{"formula": "Ca2Ni2In", "sg": "Cmmm", "xc": "r2SCAN", "electrons per atom (filled shells, Ni 3d)": 9.0, "band centre from the Fermi level (filled shells, Ni 3d) [eV]": -1.67, "electrons per atom (filled shells, In 5s)": 1.6, "band centre from the Fermi level (filled shells, In 5s) [eV]": -5.46, "electrons per atom (filled shells, In 5p)": 2.7, "band centre from the Fermi level (filled shells, In 5p) [eV]": -1.87}
{"formula": "Mn2ZrF8·6H2O", "sg": "C2/c", "xc": "HSE06", "electronic permittivity": 2.25, "refractive index": 1.50, "birefringence": 0.017, "reflectance below the gap": 0.040, "electronic polarisability [Å³ per formula unit]": 18.3}
{"formula": "B27-TiB", "case": "+2.4% biaxial strain in the (010) plane, other dimensions held", "xc": "CHGNet 0.3.0 (machine-learned potential)", "energy relative to the unstrained cell [meV/atom]": 13.78, "mean in-plane stress, positive in tension [GPa]": 8.075}
{"formula": "Ir2Ru6Cr", "sg": "C2/m", "xc": "r2SCAN", "sizes of spin moments (with spin-orbit coupling, Cr) [μB]": 2.45}
{"formula": "P63/mmc MoS2(0001) on I-42m Cu2WS4(001)", "xc": "r²SCAN+rVV10", "work of separation [J/m²]": 0.287, "shortest distance across [Å]": 3.40, "interface dipole [eV]": 0.0561}
{"formula": "MnCu6La4S10", "sg": "P-1", "xc": "r²SCAN+rVV10", "formation energy [eV per atom]": -1.45}
{"formula": "Rh2LaSrO6", "sg": "Pmn2_1", "xc": "r2SCAN", "electrons per atom (filled shells, O 2p)": 4.9, "band centre from the Fermi level (filled shells, O 2p) [eV]": -3.61}
{"formula": "α-ZnP2", "sg": "P4_32_12", "experiment": "smallest direct gap 2.46 eV (at an unstated temperature), band gap 2.14 eV (300 K, indirect absorption edge)", "xc": "GW (G0W0 from r²SCAN)", "theoretical least direct gap [eV]": 2.39, "quasiparticle weight at valence top": 0.77, "quasiparticle weight at conduction bottom": 0.78, "theoretical band gap with spin-orbit coupling [eV]": 2.25, "theoretical least direct gap with spin-orbit coupling [eV]": 2.39}
{"formula": "RhAg2F6", "sg": "P4_2/mnm", "xc": "r2SCAN", "net magnetic moment [μB per atom]": 0.11}
{"formula": "V4O7F5", "sg": "P1", "xc": "r²SCAN+U", "bulk modulus [GPa]": 27}
{"formula": "Ti3ZnNa2O8", "sg": "R3m", "xc": "r²SCAN shifted to the HSE06 gap", "onset of direct absorption at 1 per μm [eV]": 4.26, "theoretical onset above band gap [eV]": 0.01, "onset of direct absorption at 10 per μm [eV]": 4.98, "direct absorption at 589 nm [per μm]": 0.00, "efficiency of an ideal solar cell 0.5 μm thick by direct absorption [%]": 0.0}
{"formula": "CdO", "sg": "I4/m", "experiment": "CdO (rock salt, Fm-3m): smallest direct gap 2.3 eV", "xc": "HSE06", "theoretical smallest direct gap [eV]": 1.621}
{"formula": "C10H10F2N6O6", "sg": "P2_1/c", "xc": "r²SCAN+rVV10", "electrons per atom (filled shells, N 2p)": 3.8, "band centre from the valence band top (filled shells, N 2p) [eV]": -5.80, "electrons per atom (filled shells, F 2p)": 5.2, "band centre from the valence band top (filled shells, F 2p) [eV]": -6.21}
{"formula": "C20H14O2", "sg": "P-1", "case": "C vacancy, site 2i at 0.25 0.27 0.47, in equilibrium with the phases into which the crystal would decompose", "xc": "r²SCAN+rVV10 with HSE06 band edges", "formation energy with Fermi level in mid gap [eV]": 0.04}
{"formula": "Zn4NbCr", "sg": "F-43m", "xc": "r2SCAN", "net magnetic moment [μB per atom]": 0.17}
{"formula": "312 MAX phase Ti3GeC2", "experiment": "highest zone-centre phonon 664 cm⁻¹ (highest Raman-active mode, A1g, Raman spectroscopy)", "xc": "r²SCAN, harmonic", "remark": "without LO-TO splitting", "highest zone-center phonon frequency [cm⁻¹]": 675}